Simulation summary

We ran r2SCAN meta-GGA on H in an interstitial position (H<sub>i</sub>) in PtLaGe<sub>3</sub> in I4mm, no. 107 and found that its binding energy of one added H atom is -0.80 eV, its volume that one added H atom takes up is 4.7 Å³ and its change of the cell's net moment with one H atom added is 0.00 μB.
When SbSBr in P2<sub>1</sub>/m, no. 11 is calculated with r2SCAN+D4, the formation energy is -0.48 eV/atom.
When CuMn<sub>2</sub>O<sub>6</sub>H in Pmn2<sub>1</sub>, no. 31 is calculated with r2SCAN meta-GGA, the largest atomic moment is 2.39 μB, the magnetisation is 0.00 T and the lead of parallel spins over the best other order is -85 meV per magnetic atom.
We ran r2SCAN+rVV10 on CsBCl<sub>4</sub> in I4<sub>1</sub>/amd, no. 141 and found that its density is 2.75 g/cm³, its energy above competing phases is 32 meV/atom and its cohesive energy is 3.68 eV/atom.
We ran r2SCAN+D3(BJ) on a sheet of In2TeSe in Cm (1 layer) and found that its cleavage energy is 0.24 J/m2.
When La<sub>2</sub>O<sub>2</sub>Se in P-3m1, no. 164 (+0.75% uniaxial deformation along [0001]) is calculated with HSE06@PBE, the theoretical band gap is 3.46 eV.
When LaAgGa3 in I-4m2 is calculated with PBE+D3, the lowest optical phonon at the zone centre (negative if imaginary) is 87.60 cm⁻¹.
When HfCs2F6 (P-3m1) is measured, the volume is 19.65 Å³/atom (diffraction). When HfCs<sub>2</sub>F<sub>6</sub> in P-3m1, no. 164 is calculated with r2SCAN+rVV10, the volume is 18.8 Å³/atom.
We ran SCAN on Ru2IrNi in P-6m2 and found that its density of states within about 0.2 eV of the Fermi level is 0.908 states/eV per atom and its mean Fermi velocity is 4.436 10⁵ m/s.
When HfSiC2 in P-4m2 is calculated with GGA-PBEsol, the bulk modulus is 175 GPa.
When Ta<sub>2</sub>O<sub>5</sub> in I4<sub>1</sub>/amd, no. 141 is calculated with GGA-PBEsol, the magnetic moment is 0.00 μB/atom.
When GaBe<sub>4</sub>AsTe<sub>4</sub> in R3m, no. 160 is calculated with r2SCAN+rVV10, the density is 5.11 g/cm³, the energy above competing phases is 8 meV/atom and the cohesive energy is 3.61 eV/atom.
We ran GGA-PBEsol on SnPdAu<sub>2</sub> in P-6m2, no. 187 (remark: doubtful: the cell is unstable against strain in DFT) and found that its elastic constant C11 is 102.1 GPa, its elastic constant C12 is 125.9 GPa, its elastic constant C13 is 107.4 GPa, its elastic constant C33 is 157.2 GPa and its elastic constant C44 is 31.55 GPa.
We ran revPBE on ordered Zr<sub>0.5</sub>Hf<sub>0.5</sub>N in P4/mmm, no. 123 (remark: doubtful: it includes the strain energy of another functional's geometry) and found that its formation energy is -1.59 eV/atom.
We ran r2SCAN meta-GGA on PuS in R-3m, no. 166 and found that its largest atomic moment is 4.88 μB, its magnetisation is 0.00 T, its size of the spin polarisation at Fermi level is 0.0 % and its lead of parallel spins over the best other order is -137 meV per magnetic atom.
When RhYSr<sub>3</sub>O<sub>6</sub> in R-3c, no. 167 is calculated with r2SCAN meta-GGA, the lattice thermal conductivity in its best direction at 300 K by the Boltzmann equation in r2SCAN is 8.49 W/(m K), the free path beyond which half of the heat is carried at 300 K by the Boltzmann equation in r2SCAN is 22.0 nm, the mean lattice thermal conductivity with one isotope of each element at 300 K by the Boltzmann equation in r2SCAN is 6.00 W/(m K) and the share of the heat-carrying phonons' scattering that is by four-phonon collisions at 300 K by the Boltzmann equation in r2SCAN is 6 %.
We ran r2SCAN, from the Fermi surface on InPd<sub>3</sub>Li<sub>3</sub>Ge<sub>5</sub> in Pbam, no. 55 and found that its mean plasma frequency is 2.65 eV.
We ran GGA-PBEsol on Zn<sub>2</sub>Pd<sub>3</sub>Ba in P6/mmm, no. 191 and found that its density is 8.83 g/cm³ and its states at Fermi level is 0.29 per eV per atom.
When Mg<sub>2</sub>EuGe<sub>2</sub> in P4/mmm, no. 123 is calculated with r2SCAN meta-GGA, the largest atomic moment is 6.81 μB, the magnetisation is 0.00 T, the size of the spin polarisation at Fermi level is 0.0 % and the lead of parallel spins over the best other order is -19 meV per magnetic atom.
When CsWO<sub>6</sub>I in Pna2<sub>1</sub>, no. 33 is calculated with r2SCAN meta-GGA, the formation energy is -1.60 eV/atom.
When In<sub>2</sub>HgTe<sub>2</sub>Cl<sub>4</sub> in P2/m, no. 10 is calculated with optB86b-vdW, the formation energy is -0.79 eV/atom.
We ran r2SCAN+rVV10 on ZnYSi in P6<sub>3</sub>/mmc, no. 194 and found that its share of sunlight that a flat surface absorbs is 53 %, its plasmonic quality −ε1/ε2 at 633 nm is 0.00, its reflectance at 633 nm is 48 %, its transmittance of daylight through a film 10 nm thick is 26 % and its contrast of the reflectance between polarisations at 633 nm is 13 points.
We ran r2SCAN meta-GGA on Mg<sub>2</sub>SrN<sub>2</sub> in P-3m1, no. 164 and found that its volume is 14.3 Å³/atom.
When MoWB in P3m1, no. 156 (fixed WMoC cell) is calculated with GGA-PBEsol, the mean distance to the nearest neighbour is 2.135 Å and the mean distance from the B site to its 6 nearest neighbours is 2.138 Å.
We ran HSE06 hybrid DFT on substitutional Si (Si<sub>C</sub>) in a sheet of C (x_Si = 3.12%) and found that its theoretical widest gap near the Fermi level is 0.221 eV and its theoretical gap between filled and empty levels is 0.221 eV.
When zinc-blende Si<sub>0.5</sub>Ge<sub>0.5</sub> is calculated with PW91, the theoretical smallest direct gap is 1.528 eV.
When rock-salt SrTe is calculated with HSE06, on the structure from r2SCAN+rVV10, the electronic permittivity in HSE06 is 5.32.
We ran GGA-PBEsol on marcasite-type OsAs<sub>2</sub> (remark: without LO-TO splitting) and found that its highest zone-center phonon is 324 cm-1.
When unstrained ZnSe (zinc blende, F-43m) is measured, the highest zone-centre phonon is 205 cm⁻¹ (powder, 300 K, Raman scattering). We ran GGA-PBEsol on zinc-blende ZnSe (-0.5% biaxial strain parallel to (001)) (remark: without LO-TO splitting) and found that its highest zone-center phonon is 212 cm-1.
We ran HSE06@PBE on AlBAs2 in P-4m2 (at 6 GPa) and found that its theoretical smallest direct gap is 1.296 eV.
We ran GGA-PBEsol on VCuSSe in Pmm2, no. 25 (-0.5% biaxial strain parallel to (001)) and found that its theoretical band gap is 0.00 eV.
When GaBaAg<sub>2</sub>Te<sub>4</sub> in I-42m, no. 121 is calculated with r2SCAN meta-GGA, the density is 6.07 g/cm³, the energy above competing phases is 41 meV/atom, the cohesive energy is 3.15 eV/atom and the states at Fermi level is 0.44 per eV per atom.